Calculated properties

## Cs2GeBrCl3 [No. 39]
r2SCAN+rVV10 results
density: 3.53 g/cm³
energy above competing phases: 33 meV/atom
cohesive energy: 3.27 eV/atom

## V2Ni7O11 [No. 2]
r2SCAN+U results
density: 5.82 g/cm³
energy above competing phases: 71 meV/atom

## AgCuBr2 [P4/nmm]
r2SCAN+rVV10 results
density: 5.82 g/cm³
cohesive energy: 2.88 eV/atom

## TlMgCl3 [Pm-3m]
DFT (r2SCAN) results
density: 4.52 g/cm³
cohesive energy: 3.32 eV/atom

## Ga2Zn2Y [No. 139]
the RPA on formation and cohesion (on PBEsol's orbitals) results
formation energy by the RPA: -0.51 eV per atom
cohesive energy by the RPA: 2.80 eV per atom

## Ga2Al2Ca [No. 164]
PET-OMAD-S (machine-learned potential) results
volume: 22 Å³/atom
lab value: Ga2Al2Ca (I4/mmm): volume 20.16 Å³/atom (diffraction)

## CsBSe2 [No. 64]
r2SCAN+rVV10 results
volume: 32 Å³/atom

## rock-salt NaBr [Fm-3m], -1.5% biaxial strain in the (110) plane, other dimensions held
DFT (LDA) results
mean electron mass: 0.29 m_e

## NiTiS3 [C2/m], double counting: fixed, kelvin: 600
PBEsol+DMFT at 600 K with a fixed double counting, paramagnetic results
paramagnet's gap by DMFT: 0.0 eV
mass enhancement by DMFT: 1.8
electronic heat capacity coefficient γ by DMFT, per formula unit: 11.0 mJ/(mol K²)
paramagnet's largest lasting local moment along one axis by DMFT: 0.5 μB
largest instantaneous local moment along one axis by DMFT: 1.45 μB

## Mg3NF3 [No. 221]
r2SCAN+rVV10 results
density: 3.24 g/cm³
cohesive energy: 4.70 eV/atom
lab value: density 3.18 g/cm³ (cubic, X-ray density, powder X-ray diffraction)

## Sn2LiRbTe3 [No. 160]
r2SCAN+rVV10 results
volume: 33 Å³/atom

## WNbC [No. 31], on the lattice of VWC
DFT (PBEsol) results
phonon-limited resistivity at 300 K: 12 μΩ cm

## RbTaF5 [C2/c]
r2SCAN+rVV10 results
largest altermagnetic splitting: 0.01 eV
mean altermagnetic splitting: 0.004 eV
lead of the best altermagnetic order over the best other: 0.0 meV per magnetic atom

## Na5Cu2Ni3O10 [C2/m]
r2SCAN+U results
calculated band gap: 0.3 eV

## V2BaTl4O8 [No. 36]
r2SCAN+rVV10 results
energy of formation: -2.1 eV/atom

## Li2TaNbO6 [R3]
DFT (LDA) results
remark: doubtful
mean electron mass: 1.12 m_e